Calculated properties

Li2PaTe3 in C2/m, No. 12
functional: r2SCAN+rVV10
electron DOS effective mass: 4.2 m0
effective density of states in the conduction band at room temperature: 2.2e+20 cm⁻³
gap to the next-higher conduction band in the same spin channel: 0.00 eV
density of states effective mass of holes: 31 m0
effective density of states in the valence band at room temperature: 4.4e+21 cm⁻³
E(VB) − E(VB−1) in the spin channel of the valence-band maximum: 0.00 eV

CrIr7 in Fm-3m, No. 225, +1.5% (111) biaxial strain
functional: LDA
net magnetization: 0.12 μB per atom

ScTaO4 in C2/c, -3.6% biaxial strain in the (001) plane, other dimensions held
functional: PBEsol
calculated band-gap energy: 3.71 eV

Tl2ReCl2F4 in C2/m
functional: HSE06
calculated lowest direct bandgap: 3.41 eV

Y2FeIn in P4/mmm, No. 123
functional: r2SCAN
saturation magnetization: 0.24 T
DOS spin polarization at EF: -38 %

Fm-3m PbSe(110)/I-43d Bi4Si3O12(110) interface
functional: r2SCAN+rVV10 with HSE06 band edges
valence band step from Bi4Si3O12 to PbSe: 2.67 eV

Sr2BiNbO6 in Pn-3, No. 201
functional: r2SCAN shifted to the HSE06 gap
n(0): 2.23
high-frequency dielectric constant: 4.96
refractive index n (λ = 589 nm): 2.33
V-number: 15
direct absorption edge (α = 1 μm⁻¹): 3.26 eV
calculated onset energy in excess of the band gap Eg: 0.06 eV

BaSnO3 in C2/c, No. 15
functional: r2SCAN
atomic volume: 16.7 Å^3/atom
expt.: BaSnO3 (Pm-3m): volume = 13.87 Å³/atom (diffraction)

MgCu4Al3 in P4/mmm
functional: r2SCAN
3d-projected electron count per Cu site in the occupied bands: 9.7
occupied Cu 3d band center relative to the Fermi level: -4.26 eV
3p-projected electron count per Al site in the occupied bands: 2.8
occupied Al 3p band center relative to the Fermi level: -4.37 eV

EuMgGe in Pnma
functional: r2SCAN
C11: 96.4 GPa
C12: 23.7 GPa
C13: 27.1 GPa
C22: 98.6 GPa
C23: 38.2 GPa
C33: 65.6 GPa

Sc4MgHf in P4/mmm, No. 123
functional: r2SCAN
density of states at the Fermi energy: 0.68 per eV per atom

MgZn2Ga in P4/mmm, No. 123
functional: r2SCAN
remark: metallic, and in good metals electrons carry most of the heat
ratio of bulk modulus to shear modulus: 2.62
P-wave velocity VP: 4.23 km s⁻¹
vt: 2.13 km s⁻¹
average speed of sound: 2.39 km s⁻¹
Debye temperature (ΘD): 281 K
amorphous limit of the lattice thermal conductivity: 0.74 W/m·K

KErS2 in R-3m, No. 166
functional: r2SCAN+rVV10
Bader partial charge averaged over K sites: 0.80 e
Bader partial charge averaged over Er sites: 1.98 e
Bader partial charge averaged over S sites: -1.39 e

Y3ScO6 in Cmc2_1, No. 36
functional: r2SCAN
cv at 298 K: 0.487 J/g·K

(100) brownmillerite-type Ca2MnGaO5 surface in Ima2, No. 46, GaO-terminated, with O beneath
functional: r2SCAN
vacuum work function: 3.77 eV

ZnRh2O4 spinel
functional: r2SCAN
ΔEf: -1.15 eV per atom

MoPd2Pt3 in Cmmm, No. 65
functional: r2SCAN
CIELAB lightness L*: 87
a* value: 1
CIELAB b*: 1
chroma (C*ab): 1

a-Si–Te–Se–S (18 at.% Si, 15 at.% Te, 39 at.% Se and 28 at.% S)
functional: r2SCAN with HSE06's shift
remark: a learned potential made the glass; this method failed a lab check: Tauc gap, between like materials
calculated optical band gap (Tauc): 1.251 eV

YScPt2 in P4/mmm, No. 123
functional: r2SCAN
interband ε2 at 3 eV: 3.8
interband ε2 at 5 eV: 15

scheelite-type AgReO4
functional: r2SCAN
εs: 8.2

β-V2O5, lithium dopant on a vanadium site (Li_V) (4-fold site), 1 in every 8 substituted
functional: HSE06+D3(BJ)
remark: doubtful
calculated largest gap near EF: 1.006 eV
expt.: undoped V2O5 (Pmmn): band gap = 2.3 eV

La2Ni4ZnSi3 in P-4m2, No. 115
functional: r2SCAN
reflectivity for light of wavelength 450 nm: 44 %
reflectivity for light of wavelength 550 nm: 50 %
reflectivity for light of wavelength 633 nm: 55 %
reflectivity for light of wavelength 650 nm: 54 %

SrGeN2O8 in C2/m, No. 12
functional: PBEsol
calculated minimum direct band gap: 2.708 eV

Sc3Mg8 in R-3m, No. 166
functional: r2SCAN+rVV10
remark: the magnetic order is undecided
maximum on-site magnetic moment: 0.15 μB
saturation magnetization: 0.00 T
absolute value of the spin polarization at EF: 0.00 %
energy of the lowest non-ferromagnetic order relative to the ferromagnetic state: -3 meV per magnetic atom

Sr3Ta4O12F2 in R-3m, No. 166
functional: r2SCAN
percent expansion of the a axis for 1% volume expansion: 0.34
Δc/c0 in percent at a ΔV/V0 of 1%: 0.32

P63/mcm Zr5Al3C(0001) on Cmm2 V2MoO8(010)
functional: r2SCAN+rVV10
shortest interatomic distance across the interface: 2.04 Å

Fe2Pd6Cu in Fmmm, (100) surface, 3.9 Å film
functional: r2SCAN
γ_surf: 1.79 J/m^2

ordered Zr0.875Ti0.125Si in Cm, No. 8
functional: PBEsol
atomic volume: 17.0 Å^3/atom

Sc3Sn in Pm-3m, No. 221
functional: LDA+U
density of electronic states g(E) within roughly 0.2 eV on either side of the Fermi level: 1.858 states/eV per atom
mean Fermi speed: 1.806 10⁵ m/s

(010) columbite-type NiV2O6 surface in Pbcn, No. 60, terminated by 2 O, with 4 O beneath
functional: r2SCAN+U
surface relaxation Δz of the outer O atoms (relative to the slab center, outward positive): 0.74 Å

Cu2PbGeS2Se2 in C2, No. 5
functional: MACE-MPA-0 (machine-learned potential)
arithmetic mean of the Voigt and Reuss shear moduli: 9.88 GPa
Hill-averaged Young's modulus: 27.58 GPa
Hill-averaged Poisson ratio: 0.396
polycrystalline longitudinal sound velocity: 3.162 km s⁻¹
transverse wave speed cT in a polycrystalline solid: 1.312 km s⁻¹
elastic Debye temperature θD: 155.9 K

Rb2PbHgO4 in C2, No. 5
functional: r2SCAN shifted to the HSE06 gap
calculated onset energy in excess of the band gap Eg: 0.43 eV
direct absorption edge (α = 10 μm⁻¹): 3.34 eV
absorption coefficient at 589 nm from direct transitions: 0.00 per μm
ideal PCE at 0.5 μm absorber thickness (direct transitions only): 5.5 %